DFT results

Task: estimate the r2SCAN+rVV10 result for SrLa4Sb5 in Immm.
Answer: mean atomic volume 35.3 Å3/atom

Task: estimate the r2SCAN+U result for SrCu3Ge4O12 in Im-3.
Answer: mean atomic volume 9.6 Å3/atom

Task: estimate the DFT (r2SCAN) result for PrNbO4 in C2/c.
Answer: mean atomic volume 13.7 Å3/atom

Q: What does DFT (r2SCAN) give for RbCsMgBrCl3 in I4mm?
A: The mean atomic volume is 31.5 Å3/atom.

Task: estimate the DFT (r2SCAN) result for NaSrRu2O8 in I-4.
Answer: mean atomic volume 14.1 Å3/atom

Task: estimate the r2SCAN+rVV10 result for Tb7HfS12 in Pnnm.
Answer: mean atomic volume 21.2 Å3/atom

Task: estimate the r2SCAN+SOC result for ZrPtGa in P6_3/mmc.
Answer: mean atomic volume 17.2 Å3/atom

Q: What does SCAN+rVV10 give for half-Heusler TaIrGe (biaxially strained by +2% in the (110) plane)?
A: The mean atomic volume is 17.7 Å3/atom.

Task: estimate the DFT (r2SCAN) result for CaZr4O9 in C2/m.
Answer: mean atomic volume 12.4 Å3/atom

Q: What does DFT (r2SCAN) give for SrCrO2 in P4/mmm (biaxially strained by -1% in the (100) plane)?
A: The mean atomic volume is 13.4 Å3/atom.

Q: What does r2SCAN+rVV10 give for melilite-type Sr2ZnGe2OS6?
A: The mean atomic volume is 22.7 Å3/atom.
Experimentally, it has a volume of 22.92 Å³/atom (293 K, diffraction).

Q: What does DFT (r2SCAN) give for AuBiTe in C2/c (+0.8% biaxial strain in the (001) plane)?
A: The mean atomic volume is 29.9 Å3/atom.

Q: What does DFT (PBEsol) give for Pt2P3N in P2_1 (-1.5% [010] uniaxial strain)?
A: The mean atomic volume is 13.8 Å3/atom.

Task: estimate the hybrid DFT (HSE06) result for B2 NiMn (+1.5% [111] uniaxial strain).
Answer: mean atomic volume 13.1 Å3/atom
Measurements on unstrained NiMn (Pm-3m) find a volume of 13.23 Å³/atom (diffraction).

Q: What does DFT (PBEsol) give for SrAuSb in P-6m2?
A: The mean atomic volume is 27.4 Å3/atom.
Measurements on SrAuSb (P63/mmc) find a volume of 27.40 Å³/atom (diffraction).

Task: estimate the hybrid DFT (HSE06) result for La2TlTe in Cmcm.
Answer: mean atomic volume 33.5 Å3/atom

Task: estimate the r2SCAN+U result for Na3CeBr6 in C2.
Answer: mean atomic volume 32.7 Å3/atom

Q: What does r2SCAN+D3(BJ) give for HfS3 in P2_1/m (+2% [100] uniaxial strain)?
A: The mean atomic volume is 20.7 Å3/atom.

Q: What does r2SCAN+rVV10 give for Y4InSe3 in I4/mmm?
A: The mean atomic volume is 25.2 Å3/atom.

Task: estimate the DFT (r2SCAN) result for MoRu3Ga2 in P4/mmm.
Answer: mean atomic volume 13.9 Å3/atom

Task: estimate the DFT (r2SCAN) result for wurtzite-stannite Cu2CdSiS4.
Answer: mean atomic volume 19.1 Å3/atom
Measurements on Cu2CdSiS4 (Pmn21) find a volume of 19.24 Å³/atom (diffraction).

Q: What does r2SCAN+D3(BJ) give for SrBi2Sc2O7 in R32?
A: The mean atomic volume is 18.3 Å3/atom.

Task: estimate the r2SCAN+U result for CuMn3Cr2(PO4)6 in P1.
Answer: mean atomic volume 11.5 Å3/atom

Q: What does DFT (r2SCAN) give for Y2NbMnSi2 in P-4m2?
A: The mean atomic volume is 20.1 Å3/atom.

Q: What does DFT (r2SCAN) give for ordered HfTa0.5Nb2.5 in I4/mmm?
A: The mean atomic volume is 19.1 Å3/atom.

Task: estimate the DFT-LDA result for wurtzite Si0.5Ge0.5 in P6_3mc.
Answer: mean atomic volume 20.9 Å3/atom

Task: estimate the DFT (r2SCAN) result for LaCu3Al2 in Cmmm.
Answer: mean atomic volume 16.9 Å3/atom

Q: What does DFT (r2SCAN) give for Y2MgIr3Ge4 in P-4m2?
A: The mean atomic volume is 18.3 Å3/atom.

Q: What does r2SCAN+D4 give for Y6GeTe5 in P-3m1?
A: The mean atomic volume is 28.5 Å3/atom.

Q: What does DFT (r2SCAN) give for La2ScPd4Ga3 in P-4m2?
A: The mean atomic volume is 20.2 Å3/atom.

Q: What does DFT (r2SCAN) give for Li2PdZn in Fm-3m?
A: The mean atomic volume is 13.4 Å3/atom.

Q: What does GFN1-xTB (tight binding) give for ordered Sn0.125Ge0.125Si0.75 in I-4 (1:1 superlattice)?
A: The mean atomic volume is 23.3 Å3/atom.